{"formula": "cubic AlZr₃", "sg": "Pm3̄m", "xc": "DFT-r2SCAN", "atomic volume [Å3/atom]": 21.0, "measured": "volume = 21.18 Å³/atom (diffraction)"}
{"formula": "tetragonal MgPZr", "sg": "P4/nmm", "xc": "DFT-r2SCAN", "atomic volume [Å3/atom]": 19.1}